According to MVS, Fe2B in I4/mcm (at 4.5 GPa) has a density of states within about 0.2 eV of the Fermi energy of 0.469 states/eV per atom, a DOS spin polarization near E$_{F}$ of -55.89 % and a maximum local spin moment of 2.415 μ_B. Experimentally, Fe2B (tetragonal CuAl2-type, I4/mcm) at ambient pressure has an ordered moment of 1.9 μB (for Fe).
According to r2SCAN meta-GGA, Cs$_{2}$CuHgF$_{6}$ in #139 has a CBM effective mass of 2.60 m0.
According to DFT (PBEsol), EuFe$_{5}$ in #191 has an atomic volume of 14 A^3/atom.
According to r2SCAN+rVV10, monolayer WSi2N4 on ZrSiTe has an energy per unit area to separate the interface into unrelaxed slabs of 0.283 J m⁻², an interfacial spacing of 3.56 Å, a WF of the contact of 4.86 eV and a vacuum level shift on adding the 2D layer of -0.139 eV.
At the r2SCAN+rVV10 level, Rb$_{2}$TcI$_{2}$Cl$_{4}$ in #139 shows a Cl 3p orbital occupancy per atom of 5.5 and a mean energy of the filled chlorine 3p states measured from the valence band edge of -2.47 eV.
According to r2SCAN+rVV10 shifted to the HSE06 gap, Pb$_{2}$CdBr$_{6}$ in #147 has an ordinary index n$_{o}$ at 589 nm (E ⊥ c) of 2.31 and a refractive index n in the crystallographic c direction at λ = 589 nm of 2.21.
According to r2SCAN meta-GGA, Zr$_{10}$Sn$_{3}$Bi$_{3}$ in #189 has a theoretical VBM–CBM gap of 0.0 eV.
According to r2SCAN+rVV10 with HSE06 band edges, SnTe(110) covered by ThNiSn(110) has a valence band offset (ThNiSn relative to SnTe) of -0.455 eV and a conduction band offset (ThNiSn relative to SnTe) of -0.477 eV.
According to HSE06 hybrid DFT, rock-salt CdS in Fm-3m (+4.5% uniaxial strain along [001], other dimensions held) has a mean distance to the closest neighbouring atom of 2.727 Å, a smallest first-neighbour distance of sulfur of 2.727 Å and a longest center-to-vertex distance in the S coordination polyhedron of 2.849 Å.
At the DD-r2SCANH level, InAl4P3As2 in R3m (at 3 GPa) shows a theoretical VBM–CBM gap of 2.0 eV.
According to HSE06 hybrid DFT, the (110) surface of MgLa2Zn in P4/mmm (5.3 Å film) has a theoretical VBM–CBM gap of 0.0 eV.
According to GW (G0W0 from r2SCAN), MgSb$_{2}$F$_{12}$ in #2 has a theoretical VBM–CBM gap of 9.7 eV.
At the r2SCAN meta-GGA level, CaO in Cmcm shows a CBM effective mass of 0.57 m0. When CaO (phase not stated) is measured, the electron mass is 0.68 m_e (700 to 800 K, polaron, Hall mobility).
According to r2SCAN meta-GGA, La2GaAl in Amm2 has a real part of the dielectric function at 633 nm of 5.0 and an ε$_{2}$ at 633 nm of 23.
At the r2SCAN meta-GGA level, Sc$_{3}$AlSe$_{6}$ in #36 shows a ΔE$_{hull}$ of 105 meV/atom, a crystal binding energy relative to isolated atoms of 4.72 eV per atom and a crystal density of 4.58 g/cc.
According to DFT-LDA, InAsS$_{3}$Se in #1 has an atomic volume of 24 A^3/atom.